{"compound": "monoclinic YAgS2", "space_group": "P2/m, monoclinic", "method": "SevenNet-0 (machine-learned potential)", "volume per atom [Å^3/atom]": 24}
{"compound": "MgNiAs", "space_group": "P4/nmm", "method": "r²SCAN", "interband part of Im ε(ω) at a photon energy of 0.5 eV": 29, "interband part of Im ε(ω) at a photon energy of 0.75 eV": 29, "interband part of Im ε(ω) at a photon energy of 1 eV": 20, "interband part of Im ε(ω) at a photon energy of 1.25 eV": 9.5, "interband part of Im ε(ω) at a photon energy of 1.5 eV": 5.2, "interband part of Im ε(ω) at a photon energy of 2 eV": 6.1}
{"compound": "iseite (Mn2Mo3O8)", "method": "r²SCAN", "volume per atom [Å^3/atom]": 11, "lab value": "volume = 11.50 Å³/atom (diffraction)"}
{"compound": "monoclinic Ga2O3", "system": "germanium-on-gallium substitution adjacent to a germanium-on-gallium substitution", "method": "HSE06", "binding energy E_b ((Ge_Ga-Ge_Ga)^•• formed from Ge_Ga^• + Ge_Ga^•, energy released on pairing) [eV]": -0.34}
{"compound": "hexagonal La2O3", "system": "nitrogen-on-oxygen substitution adjacent to a strontium-on-lanthanum substitution", "method": "HSE06", "remark": "the host may rearrange around N_O–Sr_La(+4); N_O–Sr_La(+4) may not be converged; the host may rearrange around N_O(+5); N_O(+5) may not be converged", "binding energy E_b ((N_O-Sr_La)^•••• formed from N_O^••••• + Sr_La′, energy released on pairing) [eV]": 1.25}
{"compound": "rhombohedral AuInS2", "space_group": "R-3m, rhombohedral", "method": "r²SCAN", "highest longitudinal-optic (LO) polar mode frequency [cm^-1]": 391}
{"compound": "monoclinic CeFe2Br8", "space_group": "C2/m, monoclinic", "method": "r2SCAN+U+rVV10", "maximum sphere-projected spin moment [μB]": 3.54}
{"compound": "monoclinic MnRuBi4", "space_group": "P2/m, monoclinic", "method": "MACE-MPA-0 (machine-learned potential)", "remark": "not the ground state", "lowest optical phonon frequency at Γ (imaginary shown as negative) [cm^-1]": 53.59}
{"compound": "trigonal Ba3Sr2In4", "space_group": "P-3m1, trigonal", "method": "r²SCAN", "unscreened free-carrier plasma energy ħω_p [eV]": 2.65, "smallest eigenvalue of the unscreened plasma frequency tensor [eV]": 2.43, "first (lowest) plasmon energy [eV]": 9.29, "plasmonic quality factor −ε_1/ε_2 at 633 nm": 0.33, "solar absorptance at zero transmittance [%]": 41, "visible light transmission (VLT) through a 10 nm film [%]": 34}
{"compound": "monoclinic La6Ge3I5", "space_group": "C2/m, monoclinic", "method": "r2SCAN+rVV10", "remark": "metallic, and in good metals electrons carry most of the heat", "bulk modulus divided by modulus of rigidity": 1.71, "P-wave velocity V_P [km s⁻¹]": 3.21, "transverse speed of sound [km s⁻¹]": 1.84, "mean sound velocity v_m [km s⁻¹]": 2.04, "Debye characteristic temperature [K]": 184, "minimum lattice thermal conductivity [W m⁻¹ K⁻¹]": 0.35}
{"compound": "rhombohedral Cu3AsSe3S", "space_group": "R3m, rhombohedral", "system": "at 2 GPa", "method": "r²SCAN", "density of states within about 0.2 eV of the Fermi energy [states/eV per atom]": 0.322}
{"compound": "monoclinic RuBiAs", "space_group": "P21/c, monoclinic", "method": "r²SCAN", "remark": "metallic, and in good metals electrons carry most of the heat", "bulk modulus divided by modulus of rigidity": 2.62, "P-wave velocity V_P [km s⁻¹]": 4.08, "transverse speed of sound [km s⁻¹]": 2.05, "mean sound velocity v_m [km s⁻¹]": 2.30, "Debye characteristic temperature [K]": 247, "minimum lattice thermal conductivity [W m⁻¹ K⁻¹]": 0.59}
{"compound": "monoclinic ordered KAuI1.5Cl0.5", "space_group": "Cm, monoclinic", "method": "PBEsol", "heat of formation [eV per atom]": -0.9}
{"compound": "trigonal Nb4Ta3Mo2", "space_group": "P-3m1, trigonal", "method": "PBEsol", "lowest optical phonon frequency at Γ (imaginary shown as negative) [cm^-1]": 83.65}
{"compound": "trigonal ordered MoS1.5Se0.5", "space_group": "P3m1, trigonal", "method": "HSE06+D3(BJ)", "theoretical band gap E_g [eV]": 1.3, "lab value": "MoS1.5Se0.5 (alloy, P63/mmc): optical gap = 1.79 eV (1 layer, photoluminescence)"}
{"compound": "YNi10Si2", "space_group": "P4/nmm", "method": "r²SCAN", "maximum sphere-projected spin moment [μB]": 0.33}